{"formula": "CaMg6Zn2", "sg": "P4/mmm, no. 123", "xc": "DFT (r2SCAN)", "rigidity modulus [GPa]": 16.4, "elastic modulus (E) [GPa]": 43.4, "Poisson's coefficient ν": 0.33, "crystallographic density Dx [g/cm^3]": 2.60, "B [GPa]": 41.3, "Ranganathan–Ostoja-Starzewski anisotropy index": 5.7}
{"formula": "Y3ZnTe2", "sg": "Immm", "xc": "r2SCAN+rVV10", "rigidity modulus [GPa]": 34.3, "elastic modulus (E) [GPa]": 87.1, "Poisson's coefficient ν": 0.27, "crystallographic density Dx [g/cm^3]": 5.86, "B [GPa]": 63.1, "Ranganathan–Ostoja-Starzewski anisotropy index": 1.9}
{"formula": "β-K2Te2", "xc": "r2SCAN+rVV10", "rigidity modulus [GPa]": 7.3, "elastic modulus (E) [GPa]": 18.9, "Poisson's coefficient ν": 0.29, "crystallographic density Dx [g/cm^3]": 3.41, "B [GPa]": 14.5, "Ranganathan–Ostoja-Starzewski anisotropy index": 0.64}
{"formula": "Mo2As3", "sg": "C2/m, no. 12", "xc": "DFT (r2SCAN)", "rigidity modulus [GPa]": 75.9, "elastic modulus (E) [GPa]": 189, "Poisson's coefficient ν": 0.25, "crystallographic density Dx [g/cm^3]": 7.93, "B [GPa]": 122, "Ranganathan–Ostoja-Starzewski anisotropy index": 1.5}
{"formula": "Li3GdP2", "sg": "P-3m1", "xc": "DFT (r2SCAN)", "rigidity modulus [GPa]": 55, "elastic modulus (E) [GPa]": 128}
{"formula": "orthorhombic K3SbS4", "xc": "r2SCAN+rVV10", "rigidity modulus [GPa]": 5, "elastic modulus (E) [GPa]": 15}
{"formula": "Rh2RuO6", "sg": "P42/mnm, no. 136", "xc": "DFT (r2SCAN)", "rigidity modulus [GPa]": 107, "elastic modulus (E) [GPa]": 283, "Poisson's coefficient ν": 0.32, "crystallographic density Dx [g/cm^3]": 7.16, "B [GPa]": 261, "Ranganathan–Ostoja-Starzewski anisotropy index": 2.5}
{"formula": "δ-SrSiO3", "measured": "SrSiO3 (Pm-3m): bulk modulus = 211 GPa (diamond-anvil cell P-V data); SrSiO3 (monoclinic, C2/c): density = 3.65 g/cm³", "xc": "DFT (r2SCAN)", "rigidity modulus [GPa]": 36.0, "elastic modulus (E) [GPa]": 92.9, "Poisson's coefficient ν": 0.29, "crystallographic density Dx [g/cm^3]": 3.84, "B [GPa]": 71.2, "Ranganathan–Ostoja-Starzewski anisotropy index": 1.2}
{"formula": "FeRh4ZnIn2", "sg": "P4/mmm, no. 123", "xc": "DFT (r2SCAN)", "rigidity modulus [GPa]": 78.9, "elastic modulus (E) [GPa]": 208, "Poisson's coefficient ν": 0.32, "crystallographic density Dx [g/cm^3]": 10.6, "B [GPa]": 188, "Ranganathan–Ostoja-Starzewski anisotropy index": 0.29}
{"formula": "Ba2EuTaO6", "sg": "R-3", "xc": "DFT (r2SCAN)", "rigidity modulus [GPa]": 48.5, "elastic modulus (E) [GPa]": 130, "Poisson's coefficient ν": 0.34, "crystallographic density Dx [g/cm^3]": 7.56, "B [GPa]": 138, "Ranganathan–Ostoja-Starzewski anisotropy index": 0.45}
{"formula": "C3H4LiN7O", "sg": "P-1", "xc": "r2SCAN+rVV10", "rigidity modulus [GPa]": 10.9, "elastic modulus (E) [GPa]": 29.3, "Poisson's coefficient ν": 0.35, "crystallographic density Dx [g/cm^3]": 1.74, "B [GPa]": 23.8, "Ranganathan–Ostoja-Starzewski anisotropy index": 19}
{"formula": "LaYO3", "sg": "Imma, no. 74", "xc": "DFT (r2SCAN)", "rigidity modulus [GPa]": 59.9, "elastic modulus (E) [GPa]": 157, "Poisson's coefficient ν": 0.31, "crystallographic density Dx [g/cm^3]": 5.92, "B [GPa]": 132, "Ranganathan–Ostoja-Starzewski anisotropy index": 0.26}